Computed values

Fr2MnI6 [Fm-3m] / r2SCAN+U+rVV10 / formation energy -1.03 eV/atom
C16H12BrNO [P-1] / r2SCAN+rVV10 / hole band mass in a direction inclined at 15° to [100] 4.2 mₑ / m_h* (5° from c*) 9.2 mₑ / hole effective mass m_h* at 12° from [010] 20 mₑ
NiRh5Pt4 [P4/mmm] / r2SCAN / slope of ln(magnetic moment) vs. ln(volume) 5.37 / hydrostatic bulk modulus 255 GPa
BaPb2O3 [Immm] / MACE-MPA-0 (machine-learned potential) / mean atomic volume 19.5 Å3/atom
zinc-blende GeSi, hydrogen-on-germanium substitution (H(Ge)), defect formation energy minimized over growth conditions / r2SCAN with HSE06 band edges / defect formation energy at the valence band maximum (q = 0) 3.81 eV / defect formation energy at the valence band maximum (q = -1) 4.34 eV / defect formation energy at the valence band maximum (q = -2) 5.54 eV / defect formation energy at the valence band maximum (q = -3) 6.46 eV
beta-FeP4 (010), FeP2 termination above 2 P / r2SCAN / Δz of surface Fe (positive away from the slab center) -0.28 Å / Δz of surface P (positive away from the slab center) 0.05 Å
BaGaAl3 [I4mm] / r2SCAN / Al 3p orbital occupancy per atom 2.3 / occupied Al 3p band center relative to the Fermi level -3.21 eV
FeF4 [I4_1md] / HSE06 / formation energy -2.06 eV/atom
CsDyZnSe3 [Cmcm], at T = 300 K / r2SCAN+rVV10 / upper cut-off frequency enclosing 50% of the integrated spectral thermal conductivity κ(ω) 40 cm-1 / upper cut-off frequency enclosing 90% of the integrated spectral thermal conductivity κ(ω) 104 cm-1
InS [Fmm2] / r2SCAN+D3(BJ) / mean atomic volume 26.8 Å3/atom [experiment: InS (Pnnm): volume = 23.29 Å³/atom (diffraction)]
ScIn2CrO6 [R3] / r2SCAN+U / average electron effective mass 0.41 mₑ
NiPt3Te8 [C2/m] / r2SCAN+rVV10 / mean atomic volume 24.4 Å3/atom
BaSr3Sb2O [I4mm] / r2SCAN+rVV10 (remark: without LO-TO splitting) / highest Γ-point phonon frequency 281 cm-1
Zr6PtBi2 (21-30) [P-62m] / r2SCAN / surface energy σ 1.50 J m⁻²
La4Bi3N2 [C2/m] / r2SCAN+rVV10 / L* value 64 / color coordinate a* -2 / CIELAB yellow-blue coordinate b* -1 / C* 2
LiAgFe2S4 [Pc] / r2SCAN / density 3.62 g cm⁻³ / decomposition energy (negative if stable) 0 meV per atom / cohesive energy per atom 3.90 eV/atom
CdZn5SeTe5 [P3m1], neutral Cd vacancy, 48-atom cell, from the pure elements / BLYP (remark: doubtful: it includes the strain energy of another functional's geometry) / E_form 2.03 eV
Ni3Pt2Al4 [C2/m] / r2SCAN / absorption cross section per particle volume (C_abs/V) for a small sphere immersed in water, 400 to 700 nm 20 μm²/μm³ / absorption cross section per particle volume (C_abs/V) for a small sphere immersed in water, 700 to 1350 nm 6.2 μm²/μm³
Mg3Ti9O20 [P1] / r2SCAN+U / K_0 175 GPa
HfTiPd2Cu2Al2 [P-4m2] / WC (remark: doubtful: it includes the strain energy of another functional's geometry) / formation energy -0.58 eV/atom
Ba2Pt6SiP [R-3m] / r2SCAN / V_zz at the P nucleus -0.34 ×10²¹ V/m² / quadrupole asymmetry parameter for phosphorus 0.00
Mn2CoAl [F-43m], +3% biaxial strain in the (110) plane, other dimensions held / r2SCAN (remark: doubtful: the run may have ended in a false, metastable or unconverged electronic or spin state) / magnetic moment per atom 2.00 μB/atom [experiment: unstrained Mn2CoAl (F-43m): saturation moment per atom = 0.4825 μB (polycrystal, spontaneous magnetisation from isotherms at 2 K up to 10 T)]
Ti2MoWGe4Si4 [C222] / PBEsol / electronic density of states near the Fermi level (within about 0.4 eV) 0.408 states/eV per atom / Hill shear modulus 108.8 GPa / polycrystalline Young's modulus (Hill) 268.0 GPa / highest Γ-point phonon frequency of the simulation cell 395.5 cm-1 / energy relative to the composition-weighted average of TiWGe2Si2 and TiMoGe2Si2 in their F222 forms -0.268 meV per atom / Poisson's ratio ν_H in the Hill approximation 0.232
L21 Ru2VGe / vdW-DF3-opt2 (remark: in its own antiferromagnetic order) / magnetic moment per atom 0.00 μB/atom
Ti2AuSn [I4/mmm] / r2SCAN / Ti-site μ_spin magnitude (incl. SOC) 1.05 μ_B
hexagonal BaVSe3 [P6_3/mmc] / r2SCAN (remark: elastically unstable) / density 5.55 g cm⁻³
NbF4 [I4/mmm] / vdW-DF3-opt1 / mean atomic volume 12.9 Å3/atom
Gd2O2ICl [P4mm] / HSE06 / calculated band-gap energy 4.64 eV
Zn5Al [Amm2] / r2SCAN / bare Drude plasma energy 8.29 eV / minimum unscreened plasma energy over polarizations 6.89 eV / lowest plasmon frequency 12.87 eV / −Re(ε)/Im(ε) at a wavelength of 633 nm 0.73 / solar absorptance of an opaque sample 20 % / luminous transmittance T_lum for a 10 nm thin film 6 %
K2LiInAs2 [Cmce], vanadium-on-lithium substitution / HSE06 / (1+/2+) level relative to the valence band maximum 0.35 eV / (1+/2+) level's depth below the conduction band minimum 1.07 eV / (0/1+) level relative to the valence band maximum 1.37 eV / (0/1+) level's depth below the conduction band minimum 0.04 eV
CeMgCu2 [P6_3/mmc] / r2SCAN (remark: the magnetic order is undecided) / magnetic moment per atom 0.00 μB/atom
NiAlO4 [Pmmm] / r2SCAN+SOC / calculated band-gap energy 0.00 eV